Calculated properties

Crystal & Space group & System & Method & Remark & Result & observed \\
\hline
SrScPt₂Zn & #119 & neutral native Pt interstitial (Ptᵢ), calculated in a cell of 25 atoms & r²SCAN & - & density of electronic states g(E) within roughly 0.4 eV on either side of the Fermi level 0.493 states/eV per atom & - \\
Sr₃Cu₂Fe₂O₅Se₂ & #139 & - & r²SCAN+SOC & - & density of electronic states g(E) within roughly 0.4 eV on either side of the Fermi level 0.206 states/eV per atom; highest spin magnetic moment among all atomic sites 3.875 Bohr magnetons; maximum on-site orbital magnetic moment (absolute value) 0.032 Bohr magnetons & ordered moment 3.6 μB (for Fe, 2 K, neutron powder diffraction) \\
Cu₂Cr₃SbS₈ & #166 & - & r²SCAN+rVV10 & - & density of electronic states g(E) within roughly 0.4 eV on either side of the Fermi level 0.256 states/eV per atom; DOS spin polarization near E_F 28.98 %; highest spin magnetic moment among all atomic sites 2.847 Bohr magnetons & - \\
La₂CuZnSi₂ & #187 & - & r²SCAN+SOC & - & density of electronic states g(E) within roughly 0.4 eV on either side of the Fermi level 0.608 states/eV per atom & - \\
MgMoSe₄ & #13 & - & LDA & - & density of electronic states g(E) within roughly 0.4 eV on either side of the Fermi level 0.490 states/eV per atom & - \\
Ba₄As & #221 & Ge atom occupying an As lattice site (GeAs), dopant: Ge, 25% & rev-vdW-DF2 & doubtful & density of electronic states g(E) within roughly 0.4 eV on either side of the Fermi level 1.162 states/eV per atom & - \\
HfZr4NbN6 & P3m1 & H substituting for N (site 6 of 6), 1 in 18 & HSE06 & - & density of electronic states g(E) within roughly 0.4 eV on either side of the Fermi level 0.243 states/eV per atom & - \\
Ba3LaS4 & P2/c & neutral Ba vacancy (site 2 of 3), 32-atom cell & HSE06 & - & density of electronic states g(E) within roughly 0.4 eV on either side of the Fermi level 0.212 states/eV per atom & - \\
HfCo₄Zn₈ & #12 & neutral H interstitial (Hᵢ), calculated in a cell of 26 atoms & LDA & - & density of electronic states g(E) within roughly 0.4 eV on either side of the Fermi level 0.747 states/eV per atom; DOS spin polarization near E_F -30.67 %; total magnetic moment per cell 6.782 Bohr magnetons; highest spin magnetic moment among all atomic sites 0.916 Bohr magnetons & - \\
Ge₃Sb₂S₆ & #160 & - & r²SCAN & - & density of electronic states g(E) within roughly 0.4 eV on either side of the Fermi level 0.155 states/eV per atom & - \\
Ti3CoIr2Al6 & Cmmm & at 5 GPa & OFR2 & - & density of electronic states g(E) within roughly 0.4 eV on either side of the Fermi level 0.631 states/eV per atom & - \\
Mg₂HfZr₃In₆ & #107 & at p = 3 GPa & HSE06 & - & density of electronic states g(E) within roughly 0.4 eV on either side of the Fermi level 0.400 states/eV per atom & - \\